{"formula": "DyRu2Si2", "sg": "I4/mmm", "xc": "GGA-PBE", "density [g/cm³]": 8.36, "E_compound − E_competing phases [meV atom⁻¹]": -152, "N(E_F) [per eV per atom]": 0.48}
{"formula": "orthorhombic Si2H6S", "sg": "Pnn2, #34", "xc": "r2SCAN+rVV10", "formation enthalpy [eV atom⁻¹]": -0.13}
{"formula": "monoclinic LiBiCl4", "sg": "C2/m, #12", "case": "isolated sheet, thickness of 3 layers", "xc": "SevenNet-l3i5+D3(BJ) (machine-learned potential)", "cleavage energy E_cl [J/m2]": 0.17}
{"formula": "I-AuBr", "sg": "I41/amd", "xc": "r2SCAN+D4", "density [g/cm³]": 8.11, "E_compound − E_competing phases [meV atom⁻¹]": 20, "measured": "AuBr (phase not stated): density 7.9 g/cm³"}
{"formula": "hexagonal LaMg3P3", "sg": "P6_3/mmc, #194", "xc": "r²SCAN", "density [g/cm³]": 3.07, "E_compound − E_competing phases [meV atom⁻¹]": 19, "cohesive energy [eV atom⁻¹]": 3.84}
{"formula": "alpha-Sr3(PO4)2", "sg": "R-3m", "xc": "r2SCAN+rVV10", "lowest optical phonon frequency ω_opt(Γ) [cm⁻¹]": 69, "highest phonon frequency at Γ with the non-analytical term correction [cm⁻¹]": 1157}
{"formula": "hexagonal TmRu3B2", "sg": "P6/mmm, #191", "case": "compare: mixture", "xc": "LDA against the same mixture", "LDA decomposition energy (compound minus competing-phase mixture) [meV atom⁻¹]": 43}
{"formula": "KO", "sg": "P63/mmc", "xc": "SCAN", "volume per atom [Å³ per atom]": 17.4, "measured": "KO (Cmce): volume 19.10 Å³/atom (diffraction)"}
{"formula": "tetragonal LiVF4", "sg": "I4_1md, #109", "xc": "r2SCAN+rVV10", "calculated V(dE_g/dV) [eV]": 0.20, "band gap pressure coefficient [meV per GPa]": -2.5, "calculated change in the minimum direct gap per unit volumetric strain [eV]": -0.07, "relative change in magnetic moments Δm/m at ΔV/V = +1% [%]": 0.03}
{"formula": "GaAl2Sb2As", "sg": "I-4m2", "xc": "GGA-PBEsol", "min. optical phonon freq. at Γ (imag. as negative) [cm⁻¹]": 54.76, "directionally averaged lattice thermal conductivity κ_L at 300 K [W m⁻¹ K⁻¹]": 20.80, "lattice thermal conductivity perpendicular to the c axis at 300 K [W m⁻¹ K⁻¹]": 23.93, "average κ_L at 300 K (isotopically pure) [W m⁻¹ K⁻¹]": 21.13}
{"formula": "BaCd5Zn2", "sg": "Immm", "xc": "r2SCAN, for the best-conducting or the mean polarisation", "ħω_p of the lowest plasmon (most conductive polarisation or polarisation average) [eV]": 8.59}
{"formula": "triclinic Cu2As3P", "sg": "P-1, #2", "xc": "r²SCAN", "ε(0)": 19.0}